Simulation summary

- SmGdO2Se (P3m1): r2SCAN m* of holes parallel to the (001) plane 0.62 mₑ, hole mass parallel to the c-axis 3.9 mₑ
- BaVF5 (#15): HSE06 optical permittivity ε_opt 2.11, optical refractive index 1.45, birefringence 0.036, electronic zero-frequency reflectivity R(0) 0.034, electronic polarizability 8.16 Å³ per formula unit
- LaOSe (#64): HSE06+D3 calculated direct band gap 2.33 eV, calculated SOC-corrected band gap 1.39 eV, crystal density 6.47 g/cm³, formation energy with respect to competing phases 8 meV per atom
- Sb5O7I (P21/c): r2SCAN+rVV10 average volume per atom 19.0 Å³ per atom [experiment: volume = 19.20 Å³/atom (diffraction)]
- MnRu3Ga4 (#123), constrained to the MnFe3Ga4 lattice: PBEsol average nearest-neighbor distance 2.478 Å, mean distance d_avg of the 8 nearest atoms from the Ru site 2.495 Å
- LaMg4Ag2 (#136): r2SCAN abs. cross section per particle volume (small sphere in water, 400–700 nm) 19 μm²/μm³, abs. cross section per particle volume (small sphere in water, 700–1350 nm) 4.1 μm²/μm³
- Sn4AsTe7 (#164): r2SCAN+rVV10 avg. Bader charge (Sn) 0.70 e, avg. Bader charge (As) 0.18 e, avg. Bader charge (Te) -0.43 e
- MoP(0001) [P-6m2]/YCo5(0001) [P6/mmm] stack: r2SCAN+rVV10 ideal work of separation (W_sep) 4.89 J/m², minimum distance across the interface d_min 2.34 Å, contact potential difference -0.254 eV
- HgCd2O3 (#166), H(i) defect: DD-RSH-CAM (1+/0) charge transition level above the VBM 1.97 eV, (1+/0) charge transition level below the CBM 0.02 eV
- Li2AuBi (#62): r2SCAN+D4 crystal density 9.19 g/cm³, formation energy with respect to competing phases -10 meV per atom, D(EF) 0.07 per eV per atom
- C6H3O3NI2 (#2): r2SCAN+rVV10 elastic stiffness constant C11 19.7 GPa, elastic stiffness constant C12 17.0 GPa, elastic stiffness constant C13 6.5 GPa, elastic stiffness constant C22 37.9 GPa, elastic stiffness constant C23 5.2 GPa, elastic stiffness constant C33 35.0 GPa
- KBa2RhH8 (P-3m1): r2SCAN VB1–VB2 splitting 1.79 eV
- chalcopyrite copper gallium diselenide: r2SCAN+D3(BJ) average volume per atom 21.5 Å³ per atom [experiment: volume = 21.76 Å³/atom (293 K, diffraction)]
- NiPdSi (#189): r2SCAN+SOC (remark: The undoped crystal's own electrons and holes change the coefficient by 10 μV/K or more up to 10²¹ per cm³ at 300 K, up to 10²¹ at 600 K and up to 10²¹ at 900 K, and the second set's often at heavier doping and lower temperature too. Those values hang on the overlap, and on giving electrons and holes the same relaxation time) intrinsic Seebeck coefficient at 300 K 10 uV/K, intrinsic Seebeck coefficient at 600 K 18 uV/K, intrinsic Seebeck coefficient at 900 K 23 uV/K
- Ag2GaSbS4 (#31): r2SCAN B0 47 GPa
- Ba3InB9O18 (#176): r2SCAN Ba 5p orbital occupancy per atom 5.9, occupied Ba 5p band centre relative to the VBM -9.97 eV, In 5s orbital occupancy per atom 0.5, occupied In 5s band centre relative to the VBM -5.15 eV, In 5p orbital occupancy per atom 0.8, occupied In 5p band centre relative to the VBM -3.66 eV
- InCrO3 (#148), (10-11) face, 8.6 Å slab: r2SCAN maximum spin magnetic moment on a single atom 2.451 μ_B
- LaYGe2 (#26): r2SCAN ΔHf -0.92 eV/atom
- HfTi2Bi (#123): r2SCAN magnitude of the spin contribution to the titanium magnetic moment in the presence of SOC 0.94 μ_B
- amorphous cobalt-zirconium-boron (65 at.% Co, 20 at.% Zr and 15 at.% B): r2SCAN (remark: a learned potential made the glass) volumetric mass density 7.92 g/cm³
- Ba2AuSi (#63): r2SCAN Ba 5d projected DOS at the Fermi level (states/eV per Ba atom) 0.66, Au 5d projected DOS at the Fermi level (states/eV per Au atom) 0.023, Si 3p projected DOS at the Fermi level (states/eV per Si atom) 0.31
- SrRu2Zn2B (#123), (101) face, top layer Zn, then SrRu: r2SCAN E_vac − EF 3.48 eV
- AgZnInSe3 (#8), calculated at 300 K: r2SCAN+rVV10 a-axis κph within one 100 nm crystallite 0.83 W m-1 K-1, intragranular κ_lat along the b axis (grain size 100 nm) 1.4 W m-1 K-1, c-axis lattice thermal conductivity of a single 100 nm grain 0.76 W m-1 K-1
- C30H34N8O8 (#2): r2SCAN+rVV10 NN H–O separation 0.98 Å, NN H–N separation 1.04 Å, NN C–H separation 1.08 Å, NN C–O separation 1.23 Å, NN C–N separation 1.29 Å, distance between nearest carbon atoms 1.38 Å
- Ca2BN2Cl (Pnma): r2SCAN mean Bader basin volume V_Bader of Ca 12.8 Å3, mean Bader basin volume V_Bader of B 3.5 Å3, mean Bader basin volume V_Bader of N 21.4 Å3, mean Bader basin volume V_Bader of Cl 29.7 Å3
- MnF3 (P-1): r2SCAN+U elastic stiffness constant C24 0.0 GPa, elastic stiffness constant C25 1.6 GPa, elastic stiffness constant C26 -8.0 GPa, elastic stiffness constant C34 3.1 GPa, elastic stiffness constant C35 8.5 GPa, elastic stiffness constant C36 16.3 GPa
- elpasolite K2NaAlH6: r2SCAN distance to the convex hull 0.0 meV per atom, E_coh per atom 2.38 eV/atom, crystal density 1.71 g/cm³
- CrZn2Al (#123): r2SCAN absolute value of the nuclear quadrupole coupling constant of zinc 8.56 MHz, position of the highest-frequency peak in the zinc NQR spectrum 2.52 MHz, principal EFG component Vzz at the Al site 2.24 ×10²¹ V/m², Al quadrupolar asymmetry parameter ηQ 0.00, absolute value of the nuclear quadrupole coupling constant of aluminum 7.94 MHz, position of the highest-frequency peak in the aluminum NQR spectrum 2.38 MHz
- MgAl2S4 (Pnma): r2SCAN crystal density 2.56 g/cm³, formation energy with respect to competing phases -31 meV per atom, E_coh per atom 4.35 eV/atom
- InGa5Al2P2As6 (#42), (001) biaxial strain, ε = -3%: PET-OMat-S (machine-learned potential) average volume per atom 22.9 Å³ per atom
- NaCa3MgFeSi4O14 (#1): r2SCAN+U calculated band gap Eg 3.30 eV
- CaPb4Se5 (#139): HSE06 calculated direct band gap 1.14 eV, calculated SOC-corrected band gap 0.51 eV, calculated minimum direct band gap with spin-orbit coupling 0.51 eV